First-principles data

## monoclinic Na2Ag3Cl8 [No. 12]
HSE06 results
computed least direct gap: 0.53 eV

## Li2AgNpCl8 [P-1]
r2SCAN+rVV10 results
computed least direct gap: 0.51 eV
computed band gap with spin-orbit coupling: 0.36 eV

## orthorhombic HfSn3O8 [No. 65]
HSE06 results
computed least direct gap: 3.72 eV
computed band gap with spin-orbit coupling: 3.72 eV

## Pb3Sn2GeTe6 [C2/m]
r2SCAN+rVV10 results
computed least direct gap: 0.52 eV
computed band gap with spin-orbit coupling: 0.00 eV

## α-PbNi(SeO3)2
HSE06 results
computed least direct gap: 4.55 eV
computed band gap with spin-orbit coupling: 4.10 eV

## monoclinic PbInS2Br [No. 11]
HSE06 results
computed least direct gap: 2.59 eV
computed band gap with spin-orbit coupling: 2.22 eV
computed least direct gap with spin-orbit coupling: 2.50 eV

## trigonal Cs3SrMn2Cl9 [No. 164]
HSE06 results
computed least direct gap: 5.86 eV

## tetragonal thallium monoselenide
HSEsol results
computed least direct gap: 0.95 eV
computed band gap with spin-orbit coupling: 0.44 eV
density: 8.50 g/cm³
energy above competing phases: -23 meV/atom
measured: smallest direct gap = 0.99 eV (in the basal plane, polarised optical measurement), band gap = 0.74 eV (298 K), density = 8.2 g/cm³ (tetragonal)

## tetragonal YbY2S4 [No. 122]
HSE06 results
computed least direct gap: 1.74 eV
computed band gap with spin-orbit coupling: 1.21 eV
computed least direct gap with spin-orbit coupling: 1.21 eV

## monoclinic La(SeO4)F [No. 12]
HSE06 results
computed least direct gap: 6.42 eV
computed band gap with spin-orbit coupling: 6.43 eV

## tetragonal LaGdO2I2 [No. 99]
HSE06 results
computed least direct gap: 4.51 eV
computed band gap with spin-orbit coupling: 4.14 eV

## B2 rubidium hydride
HSE06 results
computed least direct gap: 4.30 eV
computed band gap with spin-orbit coupling: 3.32 eV
measured: RbH (Fm-3m): optical gap = 4.91 eV (at an unstated temperature, by optical transmission), band gap = 4.91 eV (powder, optical transmission)

## tetragonal BaSmCuO2(BO3) [No. 100]
HSE06 results
remark: 4f levels left out
computed least direct gap: 3.72 eV

## BaAg6O4 [Pnna]
HSE06 results
computed least direct gap: 2.11 eV
computed band gap with spin-orbit coupling: 2.06 eV

## rhombohedral LaCuF6 [No. 148]
HSE06 results
computed least direct gap: 4.27 eV

## C5H5AlBr3N [P21/c]
HSE06 results
computed least direct gap: 4.72 eV
computed band gap with spin-orbit coupling: 4.66 eV

## rhombohedral Te4O9 [No. 148]
HSE06 results
computed least direct gap: 3.80 eV

## orthorhombic Ba3Pb2(BO3)3Cl [No. 20]
r2SCAN results
computed least direct gap: 3.85 eV
computed band gap with spin-orbit coupling: 3.31 eV

## cubic Rb2ScInF6 [No. 225]
HSE06 results
computed least direct gap: 4.77 eV

## monoclinic Na3BiCl6 [No. 5]
r2SCAN+rVV10 results
computed least direct gap: 4.44 eV
computed band gap with spin-orbit coupling: 3.37 eV

## orthorhombic CsYZnTe3 [No. 63]
HSE06 results
computed least direct gap: 2.19 eV

## tetragonal NH4FeCl4 [No. 88]
r2SCAN+U+rVV10 results
computed least direct gap: 2.75 eV

## orthorhombic Li3IO4 [No. 31]
HSE06 results
computed least direct gap: 4.87 eV
computed band gap with spin-orbit coupling: 4.58 eV
computed least direct gap with spin-orbit coupling: 4.72 eV

## Lu2TiO5 [Pnma]
r2SCAN results
computed least direct gap: 3.77 eV

## orthorhombic Ba2PtO3 [No. 71]
GW (G0W0 from r2SCAN) results
computed least direct gap: 2.12 eV
quasiparticle weight at valence top: 0.75
quasiparticle weight at conduction bottom: 0.77
computed band gap with spin-orbit coupling: 1.90 eV
computed least direct gap with spin-orbit coupling: 1.99 eV

## triclinic C22H10Cl4N2 [No. 2]
HSE06 results
computed least direct gap: 2.03 eV
computed band gap with spin-orbit coupling: 2.01 eV

## monoclinic K2ThI4Br2 [No. 12]
HSE06 results
computed least direct gap: 4.00 eV
computed band gap with spin-orbit coupling: 3.88 eV
computed least direct gap with spin-orbit coupling: 3.90 eV

## orthorhombic CaAg2SiS4 [No. 23]
HSE06 results
computed least direct gap: 2.04 eV
computed band gap with spin-orbit coupling: 1.46 eV

## rhombohedral Fe6TeO12 [No. 148]
HSE06 results
computed least direct gap: 3.37 eV

## monoclinic Rb2Ba2IrO6 [No. 12]
HSE06 results
computed least direct gap: 2.23 eV

## K2LiP [Cmcm]
HSE06 results
computed least direct gap: 1.87 eV
computed band gap with spin-orbit coupling: 1.61 eV

## orthorhombic Li5ReN4 [No. 59]
HSE06 results
computed least direct gap: 4.08 eV
computed band gap with spin-orbit coupling: 4.08 eV
computed least direct gap with spin-orbit coupling: 4.08 eV